r2SCAN+U gives Cu₂CdB₂O₆ in P2₁/c an EFG tensor eigenvalue Vzz for Cd of 7.38 ×10²¹ V/m² and a η of the EFG at Cd of 0.62.

r2SCAN + SOC predicts that hole transport in LiSrSbS₃ in P2₁/c has a thermopower S with 1e+18 carriers/cm³ at 300 K of 555 uV/K, a thermopower S with 1e+19 carriers/cm³ at 300 K of 359 uV/K, a thermopower S with 1e+20 carriers/cm³ at 300 K of 177 uV/K and a thermopower S with 1e+21 carriers/cm³ at 300 K of 65 uV/K.

r2SCAN+rVV10 with HSE06 band edges predicts that R3m GeTe(11-20) on P-3m1 ZrSe2(0001) has an electron barrier from ZrSe₂ into GeTe of 0.45 eV.

r2SCAN shifted to the HSE06 gap gives AlPaTiO₆ in P-31c a long-wavelength refractive index of 2.14, an ion-clamped dielectric constant of 4.58, a real part of the complex refractive index at 589 nm of 2.20, a static electronic birefringence of 0.001, a birefringence Δn at 589 nm of 0.002 and an Abbe value of 27.

GW (G0W0 from r2SCAN) predicts that Li2PbF6 in P321 has a computed VBM–CBM gap of 6.8 eV.

r2SCAN+D3 predicts that orthorhombic Cr₇C₃ has a cell volume per atom of 9 Å^3/atom. Experimentally, Cr7C3 (Pnma) has a volume of 9.63 Å³/atom (diffraction).

DFT (r2SCAN) gives WMo₂PtN in P4/mmm a reflectivity (450 nm) of 64 %, a reflectivity (550 nm) of 54 %, a reflectivity (633 nm) of 56 % and a reflectivity (650 nm) of 58 %.

DFT (r2SCAN) predicts that ScCuSb₂ in P4/nmm has a computed E_gap with SO coupling of 0.00 eV.

DFT (r2SCAN) predicts that LaRu₂GeP in I4mm has a cell volume per atom of 18 Å^3/atom.

DFT (r2SCAN) gives the (001) face of Sr₂CaMoO₆ in Pmmn (terminated by a half-occupied layer of O over 2 Sr, from the bulk band edges) a valence band maximum below the vacuum level of 6.0 eV.

DFT (r2SCAN) gives Mo₂RhPt₆ in C2/m a Mo 4d partial density of states at the Fermi level per eV per Mo atom of 1.02, a Rh 4d partial density of states at the Fermi level per eV per Rh atom of 1.20 and a Pt 5d partial density of states at the Fermi level per eV per Pt atom of 0.48.

DFT (r2SCAN) gives ZnInAlS₄ in I-4 a distance between the nearest aluminum and sulfur atoms of 2.26 Å, a distance between the nearest zinc and sulfur atoms of 2.34 Å and a distance between the nearest indium and sulfur atoms of 2.48 Å.

DFT (r2SCAN) predicts that ordered Sn₀.₂₅Ge₀.₇₅O₂ in Immm (remark: without LO-TO splitting) has a highest Γ-point phonon frequency of 855 cm⁻¹.

DFT (PBEsol) gives Gd₂AsN in P4/mmm a formation energy per atom of -1.2 eV/atom.

DFT (r2SCAN) gives Ba₃Mg₇Ga₄ in C2/m a Re(ε) at 633 nm of -5.6 and an ε2 at 633 nm of 16.

DFT (r2SCAN) predicts that Na₂Mg₅(PO₄)₄ in P-1 has an energy offset between the first and second valence bands of 0.10 eV.

r2SCAN+rVV10 shifted to the HSE06 gap predicts that NaCuCl4 in P21/c has a refractive index (589 nm, 14° from c) of 2.59, an index of refraction for b-polarized light (589 nm) of 2.70 and a refractive index at 589 nm in a direction 41° from the a axis of 4.17.

r2SCAN+U gives the (001) face of Fe₇(PO₄)₆ in P-1 (terminated by O over FeO) a specific surface energy of 0.6 J/m^2.

DFT (r2SCAN) gives ThSiO4 in I41/amd a STH binding energy of 0.43 eV and a self-trapped hole level depth of 1.63 eV.

MACE-MPA-0 (machine-learned potential) predicts that Cd₂SnO₄ in C2/m (remark: without LO-TO splitting) has a highest Γ-point phonon frequency of 610 cm⁻¹.

DFT (r2SCAN) predicts that SrAg₂GeSeS₃ in P1 has an average LO phonon energy of 20 meV.

DFT (r2SCAN) gives Ba₅IrAg in C2/c a resistivity × MFP, worst axis of 68.4 ×10⁻¹⁶ Ω m².

DFT (r2SCAN) predicts that a neutral Ga vacancy in Mg2Pt5Ga in Pbam (Ga-rich) has a formation energy E_f of 3.4 eV.

an optimally tuned hybrid gives orthorhombic SiP (structure relaxed with r2SCAN+rVV10) a computed VBM–CBM gap of 2.0 eV. Experimentally, it has a band gap of 1.71 eV.

DFT (PBEsol) gives Au substituting for Pd in Pd3In7 in Im-3m (1 in 12) (remark: doubtful) a DOS within ~0.4 eV of EF of 0.216 states/eV per atom.

r2SCAN+rVV10 gives NbICl₃ in Immm an effective mass of holes in the a direction of 4.2 mₑ.

r2SCAN+rVV10 predicts that Sr₂NiRhGe₂ in Ibam has an EFG tensor eigenvalue Vzz for Sr of -3.56 ×10²¹ V/m², a η of the EFG at Sr of 0.22, a magnitude of the Sr quadrupole coupling constant of 26.2 MHz, a highest nuclear quadrupole resonance frequency of strontium of 4.36 MHz, an EFG tensor eigenvalue Vzz for Ni of 1.73 ×10²¹ V/m² and a η of the EFG at Ni of 0.94.

DFT (r2SCAN) predicts that YAgAs2 in I4/mmm has an absorption cross section per unit volume of a small sphere in water from 400 to 700 nm of 15 μm²/μm³ and an absorption cross section per unit volume of a small sphere in water from 700 to 1350 nm of 6.6 μm²/μm³.

DFT (r2SCAN) predicts that Sc₄As₃Se in Cmmm has a ρ(300 K) for 8 nm × 8 nm wire (r2SCAN, SOC-corrected where applicable) of 32.2 uOhm cm, a Drude transport lifetime τtr at T = 300 K of 20.3 fs, a Ziman resistivity ρe-ph at T = 77 K (r²SCAN plus SOC correction, if any) of 1.69 uOhm cm, a ħω_p (r²SCAN) of 3.83 eV, a d ln ρe-ph/dT at T = 300 K (r2SCAN, SOC-corrected where applicable) of 0.386 % per K and a ρ_max/ρ_min over directions (r2SCAN, SOC-corrected where applicable) of 1.03.

r2SCAN+rVV10 gives Ba₃As₂ in P-3m1 a bulk modulus B of 34 GPa.

r2SCAN+rVV10 predicts that IrTe₃ in P2₁/c has a convex hull distance ΔE_hull of 0.0 meV per atom, a cohesive energy of the solid of 4.06 eV/atom, a ρ of 8.54 g/cm³ and a DFT+SOC formation energy of -0.269 eV/atom. As measured, IrTe3 (phase not stated) has a density of 9.5 g/cm³ (298 K).

r2SCAN + SOC gives SrRh₂B₂ in Fddd (remark: The undoped crystal's own electrons and holes change the coefficient by 10 μV/K or more up to 10²¹ per cm³ at 300 K, up to 10²¹ at 600 K and up to 10²¹ at 900 K, and the second set's often at heavier doping and lower temperature too. Those values hang on the overlap, and on giving electrons and holes the same relaxation time. r2SCAN can close a real gap. HSE06 gives these bands no gap) an intrinsic σ/τ along c at 300 K of 52 ×10¹⁸ per Ω m s, an intrinsic σ/τ along c at 600 K of 61 ×10¹⁸ per Ω m s and an intrinsic σ/τ along c at 900 K of 74 ×10¹⁸ per Ω m s.